CsZn₄Sb₃O₁₂ (space group R3) by r²SCAN => energy above hull 1 meV/atom, cohesive energy 4.07 eV/atom, density 6.16 g/cm³, formation energy with spin-orbit coupling -1.648 eV/atom
HfPb on top of a-ZrO₂ by r2SCAN with HSE06 band edges (remark: a learned potential made the glass; doubtful) => hole barrier 4.269 eV
In₄Al₃P₆Sb (space group R3m) by PBEsol => volume 24 Å³ per atom
SrMg₂In₃Pd₂ (space group Cm) by PBEsol => volume 22 Å³ per atom
ordered KTe₀.₅S₁.₅ (space group P2₁/c) by r2SCAN+rVV10 => mean Bader basin volume (K) 21.7 Å³, mean Bader basin volume (Te) 28.7 Å³, mean Bader basin volume (S) 37.5 Å³
wolframite-type ScNbO₄ (space group P2/c), O vacancy (V_O), 4g site at (0.28, 0.39, 0.06) by r2SCAN with HSE06 band edges (remark: further charges may be stable) => zero phonon line (hole capture at charge +1) 3.57 eV, relaxation energy (hole capture at charge +1) 1.09 eV, mean phonon energy (hole capture at charge +1) 60 meV, lower bound on the Huang Rhys factor (hole capture at charge +1) 18.3, emission peak if radiative (hole capture at charge +1) 2.48 eV
AgNi₂S₄ (space group Fd3̄m) by r²SCAN => nearest neighbours (Ni–S) 2.30 Å, nearest neighbours (Ag–S) 2.42 Å
Sb₆Se₄Te₅ (space group C2/m), ultrathin sheet, 1L by HSE06+D3(BJ) => computed band gap 0.7 eV
NaInBiSb₃ (space group Pnma) by r²SCAN => shear modulus 11 GPa, Young's modulus 28 GPa
MgTaPd₂ (space group Cmmm) by HSE06 (remark: doubtful: it includes the strain energy of another functional's geometry) => formation energy -0.5 eV per atom
Ge₂Sb₄S₃Te₅ (space group Cm) by revTPSS => computed gap between filled and empty levels 0.000 eV
Mg2V2O7 (space group P-1), O 1s core level by HSE06 => binding energy from the valence band top 526.50 eV
NaAg₇Cl₁₂ (space group Im3̄) by HSE06 => sizes of the largest moments within atomic spheres (Ag) 0.38 μB, sizes of the largest moments within atomic spheres (Cl) 0.18 μB
Ba₃GeO₅ (space group P4̄3m) by r²SCAN => bulk modulus 77 GPa
Y2InS (space group R-3m) by SOGGA (remark: doubtful) => mean Fermi velocity 4.651 10⁵ m/s
Ba₃Mg₃Pd₃ZnCd₂ (space group Cm) by r²SCAN => mean distance from Zn to its 6 nearest neighbours 2.771 Å, mean distance from Cd to its 6 nearest neighbours 2.879 Å
CoSi₂(111)/Si(111) interface (type B) with Zr substituted for Co, 1.95 × 10¹⁴ atoms per square centimeter by HSE06 (remark: another sort of site lies lower; the contact is strongly strained; a lone dopant may differ; an idealized interface; the same calculation in r2SCAN failed its lab check) => energy relative to the main interface site (in place of Si, in the first atomic layer of CoSi2) -2.33 eV, energy relative to the main interface site (in place of Co, in the second atomic layer of CoSi2) 0.00 eV, energy relative to the main interface site (in place of Co, in the interior of CoSi2) -0.81 eV
Ba2MnTe3 (space group Pnma) by r2SCAN+rVV10 => shear modulus 18 GPa, Young's modulus 46 GPa
Ga₅P₃Se₃ (space group Pmm2), at a temperature of 300 K by r²SCAN => median free path (heat carriers) 120 nm, median speed (heat carriers) 2.3 km/s, median lifetime (heat carriers) 49 ps
CaAuPdGe₂ (space group I4̄m2) by r²SCAN => lowest optical phonon at the zone centre (negative if imaginary) 31.21 cm⁻¹
glassy SiO₂–TiO₂ (75 mol% SiO₂, 25 mol% TiO₂) by r²SCAN (remark: a learned potential made the glass) => static dielectric constant 5.387
Sr₃P₆O₆N₈ (space group P3̄), substitutional Mn on the Sr site (Mn_Sr), site 2d, (x, y, z) = (1/3, 2/3, 0.12), μi set by the compound's decomposition phases by r2SCAN with HSE06 band edges (remark: further charges may be stable) => formation energy with Fermi level at valence band top (charge +2) 3.23 eV, formation energy with Fermi level at valence band top (charge +1) 3.19 eV, formation energy with Fermi level at valence band top (charge 0) 2.90 eV, formation energy with Fermi level at valence band top (charge -1) 7.53 eV, formation energy with Fermi level at valence band top (charge -2) 12.04 eV, formation energy with Fermi level at valence band top (charge -3) 17.07 eV
Ca4ZnAl (space group P4/mmm) by r²SCAN => width of hyperbolic range 0.00 eV, mean interband ε2 from 800 to 2500 nm 29
Sr3V2O8 (space group R-3m) by r²SCAN => formation energy -3.1 eV per atom
KNa₁₁BiNb₃O₁₆ (space group C2), (110) slab by r²SCAN (remark: may be polar) => surface energy 1.0 J/m²
beta-Ga2O3 (space group C2/m), Ni on Ga's site, site 4i at 0.34 0 0.19, in the growth that favours it most by r2SCAN with HSE06 band edges => formation energy with Fermi level at valence band top (charge +1) -0.57 eV, formation energy with Fermi level at valence band top (charge 0) 1.05 eV, formation energy with Fermi level at valence band top (charge -1) 3.32 eV
GaSe (space group P6̄m2), substitutional I on the Se site (I_Se), 2g site at (0, 0, 0.35) by r2SCAN+rVV10 with HSE06 band edges => transition level above valence band (+1/0) 1.27 eV, transition level below conduction band (+1/0) 0.58 eV, transition level above valence band (0/-1) 1.31 eV, transition level below conduction band (0/-1) 0.53 eV
monoclinic As₂Se₃, substitutional Br on the Se site (Br_Se), 4e site at (0.13, 0.62, 0.6), most favorable growth conditions for the defect by r2SCAN+rVV10 with HSE06 band edges => formation energy with Fermi level in mid gap 1.37 eV
Y3ZnN (space group Cmcm) by r²SCAN => elastic constant (C44) 40.1 GPa, elastic constant (C55) 54.7 GPa, elastic constant (C66) 46.8 GPa
NaTlPbCl6 (space group P-31c) by r2SCAN + SOC => valence spin splitting 0.00 meV, valence spin splitting coefficient α 0.00 eV Å, conduction spin splitting 0.00 meV, conduction spin splitting coefficient α 0.00 eV Å
Be₂SiO₄ (space group Cc) by HSE06 => volume 9 Å³ per atom [lab value: Be2SiO4 (R-3): volume 8.85 Å³/atom (diffraction)]
AgGaTe₂ (space group P4̄m2) by r2SCAN+rVV10 => mean Bader charge (Ag) 0.13 e, mean Bader charge (Ga) 0.72 e, mean Bader charge (Te) -0.42 e